Calculated properties

compound, space group, system, functional, remark, result, measured
trigonal GaAl₂As₃, "P31m, No. 157", -, DFT (PBEsol), -, lowest optical phonon at the zone centre (negative if imaginary) 62.26 cm⁻¹, -
cubic KVN₂, "Fd3̄m, No. 227", -, DFT (r2SCAN), -, bulk modulus 113 GPa, -
beta-As₂Te₃, "R3̄m, No. 166", start: HSE06, G₀W₀@HSE06 with spin-orbit coupling, -, margin of the class by G0W0 0.23 eV; inversion energy by G0W0 (negative if inverted) 0.23 eV, -
trigonal Li₂PbF₆, "P3̄1m, No. 162", -, DFT (r2SCAN), -, lattice constant a 5.001 Å; lattice constant c 4.667 Å; density 5.505 g/cm³; mean distance to the nearest neighbour 2.006 Å, "a = 5.011 Å (293 K, powder X-ray diffraction)"
rhombohedral Sr₃YIr₈, "R3m, No. 160", 193Ir Mössbauer spectroscopy, DFT (r2SCAN), -, mean isomer shift against Ir metal 1.18 mm/s, -
orthorhombic Y₂PtAuGa₄, "Amm2, No. 38", -, DFT (r2SCAN), -, mean Bader basin volume (Y) 15.3 Å³; mean Bader basin volume (Pt) 24.9 Å³; mean Bader basin volume (Au) 24.7 Å³; mean Bader basin volume (Ga) 17.1 Å³, -
CuPd(110) on Hf-ended SrHfO3(101) (orthorhombic perovskite structure), -, -, r²SCAN+rVV10, this method failed a lab check: a work of adhesion's change between two substrates, work of separation 1.49 J/m²; work of adhesion (at most twice the metal's surface energy) 1.49 J/m²; contact angle 104 degrees, -
alpha-WC, -, -, r²SCANh, -, Debye temperature 671 K, "Debye temperature = 493 K (hexagonal, calorimetric, computed per mole of metal atoms only, low-temperature specific heat)"
monoclinic C₁₀H₂₀Br₂GeS₄, "P2/c, No. 13", -, r²SCAN+rVV10, -, distance to the next valence band 0.00 eV, -
orthorhombic CuInZrTeSe₂, "Cmcm, No. 63", -, r²SCAN+rVV10, -, sunlight absorbed by an opaque piece 58 %; daylight through a 10 nm film 30 %; width of hyperbolic range 0.00 eV; mean interband ε2 from 800 to 2500 nm 4.7, -
InF3, R-3c, -, AFQMC on cohesion (against r²SCAN), -, correction by AFQMC to the cohesive energy -0.01 eV per atom, -
rhombohedral Tl₂AcPu₃O₁₂, "R3̄m, No. 166", -, DFT (r2SCAN), -, mean on site force constant (Tl) 26 N/m; mean on site force constant (Ac) 126 N/m; mean on site force constant (Pu) 732 N/m; mean on site force constant (O) 155 N/m, -
orthorhombic CsYHgSe₃, "Cmcm, No. 63", -, r²SCAN+rVV10, -, distance to the next valence band 0.06 eV, -
tetragonal AgMg₂InO₄, "I4̄2m, No. 121", -, DFT (r2SCAN), without LO-TO splitting, top optical phonon 583 cm-1, -
trigonal ordered Ge₀.₇₅Si₀.₂₅, "P3m1, No. 156", -, hybrid DFT (HSE06), -, calculated band gap 0.69 eV, -
triclinic C₁₃H₁₁CuN₃O₆, "P1̄, No. 2", -, r²SCAN+rVV10, -, magnetisation 0.037 T, -
hexagonal Tm₂In, "P6₃/mmc, No. 194", pressurized to 3 GPa, HISS, "doubtful: the cells may be in different spin or electronic states, so their differences needn't come from the stated change", net moment 0.92 μB/atom, -
rhombohedral ZnMo₃O₇, "R3, No. 146", (101̄1) slab, DFT (r2SCAN), -, surface energy 1.16 J/m2, -
tetragonal Zr₉S₂(001) on top of tetragonal CdZnTe₂(001) [zincblende (100)], -, -, r²SCAN+rVV10, this method failed a lab check: work of separation, work of separation 2.46 J/m², -
trigonal ordered Sn₀.₈Ge₀.₂S₀.₈Se₁.₂, "P3m1, No. 156", -, r²SCAN+D3(BJ), doubtful: the gap is so narrow that the bands may be inverted, hole mass (harmonic mean over directions) 0.593 m_e, -
tetragonal Sc₆SiN₄, "I4/mmm, No. 139", (001) slab, DFT (PBEsol), -, surface energy 1.42 J/m2, -
RbMgMnBr5, C2/c, -, r²SCAN+U+rVV10 shifted to the HSE06 gap, -, onset of direct absorption at 1 per μm 4.90 eV; calculated onset above band gap 0.07 eV; onset of direct absorption at 10 per μm 5.32 eV; direct absorption at 589 nm 0.00 per μm; efficiency of an ideal solar cell 0.5 μm thick by direct absorption 0.0 %, -
orthorhombic Cu₂SiS₂Te, "Imm2, No. 44", -, TASK, -, hole mass (harmonic mean over directions) 0.428 m_e, -
orthorhombic Sc₅Sb, "Cmmm, No. 65", -, DFT (r2SCAN), -, states at Fermi level with spin-orbit coupling 0.94 per eV per atom, -